DFT results

(100) Pt3W surface (Pmmn), 6.8 Å thick layer by DFT (PBEsol) => DOS near EF (about ±0.2 eV) 0.741 states/eV per atom
CrTiP2O8 (P1) by r2SCAN+U shifted to the HSE06 gap => computed absorption onset relative to the band gap 0.01 eV, threshold energy for direct absorption of 10 per micrometer 1.63 eV, α_direct at λ = 589 nm 0.79 per μm, ideal solar cell efficiency for a 0.5 μm thick absorber with direct absorption only 21.6 %
N2H8K10LiZn6RhF28 (P1) by hybrid DFT (HSE06) => computed VBM–CBM gap 4.6 eV
double perovskite TaFeCa2O6 by r2SCAN+U => RMS atomic displacement (Ta, a axis, 298 K) 0.055 angstrom, √⟨u_b²⟩ of Ta at 298 K 0.054 angstrom, u_rms of Ta along c at 298 K 0.055 angstrom, RMS atomic displacement (O, a axis, 298 K) 0.078 angstrom, √⟨u_b²⟩ of O at 298 K 0.079 angstrom, u_rms of O along c at 298 K 0.079 angstrom
NdPt3 (Pm-3m) by DFT (r2SCAN) (remark: metallic, and in good metals electrons carry most of the heat) => B/G 2.68, vl 3.91 km s⁻¹, shear sound velocity 1.95 km s⁻¹, mean sound velocity vm 2.19 km s⁻¹, Debye temperature 248 K, κ_min 0.63 W/(m K)
chalcopyrite MgSiP2 (I-42d) by MN15 => computed direct gap Eg,dir 3.177 eV [experiment: band gap = 2.34 eV (chalcopyrite, UV-vis-NIR transmittance)]
Ni2Sc5Y2 (Cmce) by DFT (r2SCAN) => plasma frequency 1.84 eV, root-mean-square Fermi velocity 1.80 ×10⁵ m/s, ρ0λ product 28.7 ×10⁻¹⁶ Ω m², lowest free-carrier plasma energy 1.34 eV, maximum plasma energy ħω_p 2.10 eV, ρ0λ along the best axis 23.1 ×10⁻¹⁶ Ω m²
Ni2Ge0.25Fe0.75O4 (Fd-3m), random alloy by r2SCAN+U => average volume per atom 10 Å^3/atom